Calculated properties

1. hexagonal La2O3 in P-3m1: PBEsol lowest optical phonon at the zone centre (negative if imaginary) 103.9 cm⁻¹, mean linear thermal expansion coefficient at 300 K 12.61 10⁻⁶/K, thermal expansion coefficient across the c axis at 300 K 10.46 10⁻⁶/K, thermal expansion coefficient along the c axis at 300 K 16.89 10⁻⁶/K, mean Grüneisen parameter at 300 K 1.982, heat capacity at constant pressure at 300 K 110.10 J/(mol K) [expt.: linear thermal expansion coefficient 11.9 10⁻⁶/K (hexagonal), heat capacity 108.8 J/(mol K) (298.15 K, evaluated compilation)]
2. A15 Ta3Au in Pm-3n: PET-OMAD-S (machine-learned potential) lowest optical phonon at the zone centre (negative if imaginary) 71.58 cm⁻¹, mean linear thermal expansion coefficient at 300 K 8.018 10⁻⁶/K, mean Grüneisen parameter at 300 K 2.013, heat capacity at constant pressure at 300 K 98.60 J/(mol K), entropy at 298.15 K 168.20 J/(mol K)
3. hexagonal VB2: PET-OMAD-S (machine-learned potential) lowest optical phonon at the zone centre (negative if imaginary) 459.6 cm⁻¹, mean linear thermal expansion coefficient at 300 K 5.216 10⁻⁶/K, thermal expansion coefficient across the c axis at 300 K 3.845 10⁻⁶/K, thermal expansion coefficient along the c axis at 300 K 7.957 10⁻⁶/K, mean Grüneisen parameter at 300 K 1.342, heat capacity at constant pressure at 300 K 45.42 J/(mol K) [expt.: linear thermal expansion coefficient 7.6 10⁻⁶/K (300 to 1300 K), linear thermal expansion coefficient 4.7 10⁻⁶/K (in the basal plane, 300 K, high-temperature X-ray powder diffraction), heat capacity 48.6 J/(mol K) (hexagonal)]
4. NiAs-type TiAs: PBEsol lowest optical phonon at the zone centre (negative if imaginary) 189.5 cm⁻¹, mean linear thermal expansion coefficient at 300 K 8.044 10⁻⁶/K, thermal expansion coefficient across the c axis at 300 K 5.678 10⁻⁶/K, thermal expansion coefficient along the c axis at 300 K 12.78 10⁻⁶/K, mean Grüneisen parameter at 300 K 1.315, heat capacity at constant pressure at 300 K 47.38 J/(mol K)
5. hexagonal Os in P63/mmc, No. 194: PBE lowest optical phonon at the zone centre (negative if imaginary) 161.6 cm⁻¹, mean linear thermal expansion coefficient at 300 K 5.122 10⁻⁶/K, thermal expansion coefficient across the c axis at 300 K 4.594 10⁻⁶/K, thermal expansion coefficient along the c axis at 300 K 6.178 10⁻⁶/K, mean Grüneisen parameter at 300 K 2.229, heat capacity at constant pressure at 300 K 24.37 J/(mol K) [expt.: linear thermal expansion coefficient 4.6 10⁻⁶/K (293 to 313 K), linear thermal expansion coefficient 4.9 10⁻⁶/K (hcp, in the basal plane), linear thermal expansion coefficient 5.8 10⁻⁶/K (hexagonal, along c, 298 K), Grüneisen parameter 2 (close-packed), heat capacity 5.95 cal/(mol K) (hcp)]
6. δ-WN: PBEsol lowest optical phonon at the zone centre (negative if imaginary) 475.6 cm⁻¹, mean linear thermal expansion coefficient at 300 K 7.788 10⁻⁶/K, thermal expansion coefficient across the c axis at 300 K 5.621 10⁻⁶/K, thermal expansion coefficient along the c axis at 300 K 12.12 10⁻⁶/K, mean Grüneisen parameter at 300 K 2.769, heat capacity at constant pressure at 300 K 42.58 J/(mol K)
7. CaAuAs in F-43m: PBEsol lowest optical phonon at the zone centre (negative if imaginary) 97.16 cm⁻¹, mean linear thermal expansion coefficient at 300 K 19.43 10⁻⁶/K, mean Grüneisen parameter at 300 K 2.327, heat capacity at constant pressure at 300 K 74.88 J/(mol K), entropy at 298.15 K 127.11 J/(mol K)
8. hexagonal KO in P63/mmc, No. 194: PBEsol lowest optical phonon at the zone centre (negative if imaginary) 80.77 cm⁻¹, mean Grüneisen parameter at 300 K 1.222, heat capacity at constant pressure at 300 K 2.742 k_B per atom, entropy at 298.15 K 3.807 k_B per atom [expt.: K2O2 (Cmce): heat capacity 110 J/(mol K) (298 K)]
9. delafossite CuAlO2 in R-3m: PET-OMAD-S (machine-learned potential) lowest optical phonon at the zone centre (negative if imaginary) 142.6 cm⁻¹, mean linear thermal expansion coefficient at 300 K 6.786 10⁻⁶/K, thermal expansion coefficient across the c axis at 300 K 10.58 10⁻⁶/K, thermal expansion coefficient along the c axis at 300 K -0.803 10⁻⁶/K, mean Grüneisen parameter at 300 K 1.172, heat capacity at constant pressure at 300 K 71.84 J/(mol K) [expt.: linear thermal expansion coefficient 4.1 10⁻⁶/K (delafossite, along c, 298 to 1273 K), linear thermal expansion coefficient 11 10⁻⁶/K (delafossite, along a), linear thermal expansion coefficient 4.1 10⁻⁶/K (delafossite, along c)]
10. L12 Ir3Zr: PBEsol lowest optical phonon at the zone centre (negative if imaginary) 142.7 cm⁻¹, mean linear thermal expansion coefficient at 300 K 6.543 10⁻⁶/K, mean Grüneisen parameter at 300 K 2.213, heat capacity at constant pressure at 300 K 98.28 J/(mol K), entropy at 298.15 K 137.72 J/(mol K)
11. hcp Sc in P63/mmc, No. 194: PBEsol lowest optical phonon at the zone centre (negative if imaginary) 134.8 cm⁻¹, mean linear thermal expansion coefficient at 300 K 8.857 10⁻⁶/K, mean Grüneisen parameter at 300 K 0.874, heat capacity at constant pressure at 300 K 25.10 J/(mol K), entropy at 298.15 K 34.01 J/(mol K) [expt.: linear thermal expansion coefficient 10 10⁻⁶/K, Grüneisen parameter 1.17 (hcp, lattice part, thermal expansion and heat capacity), heat capacity 25.5 J/(mol K) (298.15 K, evaluated compilation), standard entropy 8.28 cal/(mol K) (α, 298 K)]
12. Heusler InNi2Zr in Fm-3m, No. 225: PBEsol lowest optical phonon at the zone centre (negative if imaginary) 106.6 cm⁻¹, mean linear thermal expansion coefficient at 300 K 11.84 10⁻⁶/K, mean Grüneisen parameter at 300 K 2.080, heat capacity at constant pressure at 300 K 99.80 J/(mol K), entropy at 298.15 K 146.68 J/(mol K)
13. AuCd-type IrMo: PBEsol lowest optical phonon at the zone centre (negative if imaginary) 110.7 cm⁻¹, mean linear thermal expansion coefficient at 300 K 5.842 10⁻⁶/K, mean Grüneisen parameter at 300 K 2.188, heat capacity at constant pressure at 300 K 48.50 J/(mol K), entropy at 298.15 K 63.56 J/(mol K)
14. rhombohedral In2ScYN4 in R-3m, No. 166: PET-OMAD-S (machine-learned potential) lowest optical phonon at the zone centre (negative if imaginary) 89.72 cm⁻¹, mean linear thermal expansion coefficient at 300 K 9.349 10⁻⁶/K, thermal expansion coefficient across the c axis at 300 K 9.454 10⁻⁶/K, thermal expansion coefficient along the c axis at 300 K 9.140 10⁻⁶/K, mean Grüneisen parameter at 300 K 1.811, heat capacity at constant pressure at 300 K 167.28 J/(mol K)
15. CaNi2Ge2 in I4/mmm: PBEsol lowest optical phonon at the zone centre (negative if imaginary) 79.17 cm⁻¹, mean linear thermal expansion coefficient at 300 K 14.69 10⁻⁶/K, mean Grüneisen parameter at 300 K 1.772, heat capacity at constant pressure at 300 K 121.70 J/(mol K), entropy at 298.15 K 165.05 J/(mol K)
16. fergusonite LaNbO4 in C2/c: PBEsol lowest optical phonon at the zone centre (negative if imaginary) 112.3 cm⁻¹, mean linear thermal expansion coefficient at 300 K 10.87 10⁻⁶/K, mean Grüneisen parameter at 300 K 1.712, heat capacity at constant pressure at 300 K 119.04 J/(mol K), entropy at 298.15 K 124.26 J/(mol K) [expt.: linear thermal expansion coefficient 16 10⁻⁶/K (polycrystal, 100% dense, 323 to 773 K, dilatometry)]